Calculated properties

With r2SCAN+rVV10, we obtain for InSbSe3 (Cmc21) (remark: elastically unstable) an elastic constant (C11) of 96.1 GPa, an elastic constant (C12) of 20.5 GPa, an elastic constant (C13) of 34.4 GPa, an elastic constant (C22) of 41.0 GPa, an elastic constant (C23) of 8.0 GPa and an elastic constant (C33) of 73.2 GPa.

With r²SCAN, we obtain for KLiZnO2 (No. 12) (ε_[001] = +2.4%, uniaxial) a longest distance from O to its first shell of neighbours of 2.117 Å and a mean transverse strain of -0.505 %.

Calculations on Sr3MgSi2O8 (No. 15) with r²SCAN yield a density of 4.37 g/cm³, an energy above competing phases of -7 meV/atom and a cohesive energy of 6.06 eV/atom.

Calculations on Mo2AsP (Pmn21) with SG4 yield a formation energy of -0.51 eV per atom.

Calculations on Co2B (No. 140) with RPBE yield a spin moment of Co of 1.17 μB. Experiment gives it an ordered moment of 0.76 μB (tetragonal I4/mcm, for Co, magnetization).

Calculations on a V_Bi center in half-Heusler LaPdBi with r2SCAN+rVV10 with HSE06 band edges (remark: further charges may be stable) yield a unpaired electrons (charge +2) of 1.

Calculations on Mg2IrAs (F-43m) with r2SCAN+rVV10 yield a net magnetic moment of 0.00 μB per atom.

With LDA, we obtain for MgWSe4 (No. 13) a lowest optical phonon at the zone centre (negative if imaginary) of 32.95 cm⁻¹.

Calculations on HfGa2Al6 (No. 12) with r²SCAN yield an electrons per atom (filled shells, Hf 5d) of 3.5, a band centre from the Fermi level (filled shells, Hf 5d) of -2.34 eV, an electrons per atom (filled shells, Ga 4s) of 1.1, a band centre from the Fermi level (filled shells, Ga 4s) of -6.25 eV, an electrons per atom (filled shells, Ga 4p) of 2.1 and a band centre from the Fermi level (filled shells, Ga 4p) of -4.08 eV.

With r²SCAN, we obtain for Y2Pt5Au (No. 55) an elastic constant (C44) of 90.4 GPa, an elastic constant (C55) of 90.9 GPa and an elastic constant (C66) of 51.7 GPa.

With r2SCAN+rVV10, we obtain for the YbMg2Bi2(0001) surface (No. 164) (outermost layer Mg, subsurface Bi) a work function of 2.87 eV.

Calculations on a C_As center in orthorhombic SiAs2 (No. 55) (Wyckoff position 4h (0.05, 0.89, 0.5)) with r2SCAN+rVV10 with HSE06 band edges yield a unpaired electrons (charge 0) of 1 and a unpaired electrons (charge -1) of 0.00.

Calculations on CrSbO5 (No. 15) with r2SCAN+U yield a gap slope with pressure of 9.6 meV/GPa, a theoretical gap slope with log volume of -0.61 eV, a theoretical least direct gap slope with log volume of -0.53 eV, a log moment slope with log volume of 0.09 and a hydrostatic bulk modulus of 62.9 GPa.

With r²SCAN, we obtain for NaAgO (No. 139) a rms displacement at 298 K (Na, c) of 0.106 Å, a rms displacement at 298 K (Na, perpendicular to c) of 0.120 Å, a rms displacement at 298 K (Ag, c) of 0.129 Å, a rms displacement at 298 K (Ag, perpendicular to c) of 0.108 Å, a rms displacement at 298 K (O, c) of 0.114 Å and a rms displacement at 298 K (O, perpendicular to c) of 0.100 Å.

Calculations on Ce2Mo3O12 (No. 15) with r²SCAN yield a shear modulus of 30 GPa and a Young's modulus of 76 GPa.

Calculations on free holes in SrZr(BO3)2 (No. 148) with r2SCAN + SOC yield a highest power factor over relaxation time (300 K) of 19 ×10¹⁰ W/(m K² s), a highest power factor over relaxation time (600 K) of 25 ×10¹⁰ W/(m K² s) and a highest power factor over relaxation time (900 K) of 24 ×10¹⁰ W/(m K² s).

With HSE06, we obtain for a Cr_Ag center in Ag2SiO3 (No. 19) (4a (0.1, 0.13, 0.62)) (remark: further charges may be stable) a transition level above valence band (+2/+1) of 0.77 eV and a transition level below conduction band (+2/+1) of 1.25 eV.

Calculations on TiPdGe (No. 189) (ε_[11-20] = +0.5%, uniaxial) with N12 yield a volume of 15.2 Å³ per atom. In the lab, unstrained TiPdGe (P-62m) shows a volume of 15.52 Å³/atom (293 K, diffraction).

With r²SCAN, we obtain for CoNi5 (No. 123) a formation energy of 0.00 eV per atom.

With r2SCAN+rVV10, we obtain for K2SrAsS4 (No. 1) an energy above hull of 73 meV/atom, a cohesive energy of 3.67 eV/atom and a density of 2.72 g/cm³.

With r²SCAN, we obtain for TaRuRhPd (Pmmm) (remark: metallic, and in good metals electrons carry most of the heat) a bulk over shear modulus of 1.87, a longitudinal sound speed of 5.80 km/s, a transverse sound speed of 3.24 km/s, a mean sound speed of 3.61 km/s, a Debye temperature of 439 K and a minimum lattice thermal conductivity of 1.1 W/(m K).

Calculations on Cr2AlC(0001) on AgInO2(11-20), coincidence cell 2 with r2SCAN+rVV10 (remark: this method failed a lab check: work of separation) yield a work of separation of 3.06 J/m².

With r2SCAN+rVV10, we obtain for the (102) surface of Cu2ZnGeTe4 (I-4) a surface energy of 0.55 J/m².

With r²SCAN, we obtain for La3Te4O10Cl5 (No. 2) a nearest neighbours (Te–O) of 1.82 Å, a nearest neighbours (La–O) of 2.34 Å, a nearest neighbours (La–Cl) of 2.82 Å and a nearest neighbours (Te–Cl) of 3.25 Å.